crystal	symmetry	case	functional	result	expt.
orthorhombic NiGe	Pnma	-	r2SCAN	solar absorptivity of a planar surface 44 %; −Re(ε)/Im(ε) at a wavelength of 633 nm 0.00; reflectivity R(λ = 633 nm) 57 %; visible light transmittance of a film 10 nm thick 21 %; reflectance contrast between polarisations at 633 nm 12 points; intermediate principal plasma energy normalized to the largest 0.95	-
rock-salt LaP	Fm-3m	at 6 GPa	PBEsol	cell parameter a 5.843 angstrom; mass per unit volume 5.655 g cm⁻³; ⟨d$_{NN}$⟩ 2.922 angstrom; shortest P–neighbor distance in the first coordination shell 2.922 angstrom; maximum distance from P to its first-shell neighbors 2.922 angstrom; (V − V$_0$)/V$_0$ -6.545 %	LaP (Fm-3m) at ambient pressure: density = 5.22 g/cm³; LaP (rock-salt, Fm-3m) at ambient pressure: a = 6.01 Å
LuSeS	P4/nmm	-	vdW-DF3-opt2	net magnetic moment μ 0.00 μ_B/atom	-
SrZnOS (strontium zinc oxysulfide)	P6$_3$mc	-	r2SCAN	static dielectric constant κ 10.2	-
Cu$_3$Al	Pm$\bar{3}$n	-	r2SCAN	DOS within ~0.2 eV of E$_F$ 0.259 states/eV per atom	-
ZrMo	Pm$\bar{3}$m	constrained to the TiMo lattice	PBEsol	room-temperature resistivity 14.0 uOhm cm	-
full-Heusler TiMnRh$_2$	-	-	r2SCAN	largest atom-resolved magnetic moment 3.99 Bohr magnetons; spontaneous magnetization 1.00 T; magnitude of the spin polarization at the Fermi level 25 %; magnetic energy difference ΔE = E$_{other}$ − E$_{FM}$ (lowest-energy other order) 82.9 meV per magnetic atom	-
rock salt calcium sulfide	-	at 3 GPa	PET-OMAD-S (machine-learned potential)	cell volume per atom 21.3 Å³/atom	CaS (Fm-3m) at ambient pressure: volume = 23.03 Å³/atom (diffraction)
BaMg$_2$Pb$_2$	P4/nmm	-	PBE	formation energy -0.39 eV per atom	-
Cu$_2$GaBS$_4$(100) slab	I$\bar{4}$	d$_{slab}$ = 7.6 Å	PBEsol	γ$_{surf}$ 1.12 J m⁻²	-
NbReSi4	Cmmm	-	r2SCAN	formation energy -0.42 eV per atom	-
c-boron arsenide	-	under uniaxial strain of +4.5% in the [111] direction	PBE+D3(BJ)	cell volume per atom 14.1 Å³/atom	unstrained BAs (F-43m): volume = 13.63 Å³/atom (diffraction)
(CF4)(ClF)	Pm	-	HSE06	calculated minimum direct band gap 4.55 eV	-
Nb$_2$VCN$_2$	I4mm	-	PET-OMAD-S (machine-learned potential)	bulk elastic modulus 285 GPa	-
Li$_5$GaS$_4$	P2$_1$/m	-	r2SCAN	calculated band-gap energy 3.37 eV	-
Mg$_2$HfSe$_4$	Fd$\bar{3}$m	-	r2SCAN+rVV10	mass per unit volume 5.25 g cm⁻³; decomposition energy ΔE$_d$ (compound minus competing phases) 154 meV atom⁻¹; cohesive energy E$_c$ 4.37 eV per atom	-